Computed values

Co-site Ir (next to 12 Co) in NiCo₇ in Fm-3m, No. 225 (14.3% Ir) was studied in r2SCAN+rVV10, where its DOS within ~0.4 eV of E_F equals 0.861 states/eV per atom, its degree of spin polarisation around E_F equals -65.18 %, its net magnetic moment of the simulation cell (spin only) equals 13.11 μB and its highest spin moment of any atom equals 2.021 μB.
GaAcF₆ in R-3m, No. 166 was studied in DFT-r2SCAN, where its m_e* (DOS) equals 0.48 m₀, its N_c at 300 K equals 8.4e+18 cm⁻³, its energy separation between the two lowest conduction bands equals 2.94 eV, its hole mass equals 2.7 m₀, its m*_DOS,h equals 3.5 m₀ and its valence-band effective DOS at 300 K equals 1.6e+20 cm⁻³.
Within r2SCAN with HSE06 band edges, Ge-site Sb in ZnGeAsP in Cc, No. 9 (in the growth that favours it most) is found to have an E_form at the VBM (q = +1) of 0.33 eV, an E_form at the VBM (q = 0) of 1.57 eV, an E_form at the VBM (q = -1) of 3.09 eV, an E_form at the VBM (q = -2) of 5.43 eV and an E_form at the VBM (q = -3) of 7.22 eV.
Within DFT-r2SCAN, Bi₂Y₂O₇ in P2₁, No. 4 is found to have a mean atomic volume of 14.4 Å³ per atom.
Ga₄SnS₇ in Pc, No. 7 (-1% biaxial strain in the (001) plane) was studied in MACE-MPA-0 (machine-learned potential), where its mean atomic volume equals 24.3 Å³ per atom. When unstrained Ga4SnS7 (Pc) is measured, the volume is 22.91 Å³/atom (293 K, diffraction).
V₂CuAg₂BaO₈ in P-1, No. 2 was studied in DFT-r2SCAN, where its calculated minimum direct band gap equals 1.15 eV.
cubic perovskite sodium niobium oxide (at 4 GPa) was studied in DFT-PBEsol (remark: doubtful), where its hole effective mass (harmonic mean over directions) equals 1.568 m₀.
RhPtSb2 in P-3m1 was studied in DFT-r2SCAN, where its ħω_ph at 50% of cumulative ρ(77 K) equals 7.5 meV.
Ag₂SrGeS₄(100) in I-42m, No. 121 was studied in r2SCAN+rVV10, where its surface energy equals 0.46 J m⁻².
BaCa3O4 in Cmmm (at 3 GPa) was studied in DFT (LDA), where its mean atomic volume equals 14.6 Å³ per atom.
Within r2SCAN+U, MgMnC₂O₆ in R-3, No. 148 is found to have a net magnetization of 0.00 μB per atom.
Ga-site Mg in CuPt-ordered In₀.₅Ga₀.₅P in R3m, No. 160 was studied in r2SCAN with HSE06 band edges, where its E(−/0) - E_VBM equals 0.04 eV and its E_CBM - E(−/0) equals 1.45 eV.
AlB₂N₃ in I-4m2, No. 119 was studied in HSE06+BSE, where its lowest direct exciton binding energy equals 0.384 eV, its optical gap (lowest bright exciton) equals 4.571 eV and its RI at 589 nm (incl. excitons) equals 2.220.
CuLaSe₂ in P2₁/c, No. 14 was studied in r2SCAN+rVV10 (remark: without LO-TO splitting), where its top zone-centre optical mode equals 233 cm⁻¹.
Within r2SCAN+U, ScNiKF₆ in Imma, No. 74 is found to have a mean atomic volume of 16.2 Å³ per atom.
Within r2SCAN+rVV10 with HSE06 band edges, SiO₂ (100) [I-42d] on TiNiSn (110) is found to have a VBO (film relative to the substrate) of -4.23 eV and a CBO (film relative to the substrate) of 3.00 eV.
Within DFT-r2SCAN, ordered Mg₀.₅Zn₀.₅Pd₂ in C2/m, No. 12 is found to have an ε_2 at 0.5 eV excluding the intraband (Drude) term of 27, an ε_2 at 0.75 eV excluding the intraband (Drude) term of 13, an ε_2 at 1 eV excluding the intraband (Drude) term of 16, an ε_2 at 1.25 eV excluding the intraband (Drude) term of 18, an ε_2 at 1.5 eV excluding the intraband (Drude) term of 18 and an ε_2 at 2 eV excluding the intraband (Drude) term of 13.
ZnAu₃Ba₆ in P2₁/m, No. 11 was studied in DFT-r2SCAN, where its minimum Au–Au interatomic distance equals 2.98 Å, its first-neighbor distance r(Ba–Au) equals 3.24 Å and its first-neighbor distance r(Au–Zn) equals 3.26 Å.
ScPdNi4 in F-43m was studied in PET-OMat-S (machine-learned potential), where its formation energy equals -0.38 eV atom⁻¹.
In₂Al₂PBi₃ in P-4m2, No. 115 was studied in DFT (LDA), where its formation energy equals 0.03 eV atom⁻¹.
La-site Zr in Pd₅LaCaP₂ in P4/mmm, No. 123 (1 in 4) was studied in DFT-HSE06, where its DOS within ~0.4 eV of E_F equals 0.195 states/eV per atom.
Within SevenNet-l3i5 (machine-learned potential), cubic VCsF₃ is found to have a mean atomic volume of 16.4 Å³ per atom.
Within DFT-PBEsol, SnSi₅Ge₆ in P3m1, No. 156 is found to have a formation energy of 0.06 eV atom⁻¹.
MnIn2TiO6 in R3 (at 600 K) was studied in r2SCAN+U, where its κ_L equals 3.6 W m⁻¹ K⁻¹, its lattice contribution to thermal conductivity in the isotopically pure limit equals 3.6 W m⁻¹ K⁻¹, its lattice thermal conductivity of a polycrystal with 100 nm grains equals 2.7 W m⁻¹ K⁻¹, its phonon thermal diffusivity equals 1.1 mm²/s, its volumetric heat capacity at constant volume equals 3.28 MJ/(m³ K) and its heat-capacity-weighted anharmonic phonon linewidth as a percentage of frequency equals 5.1.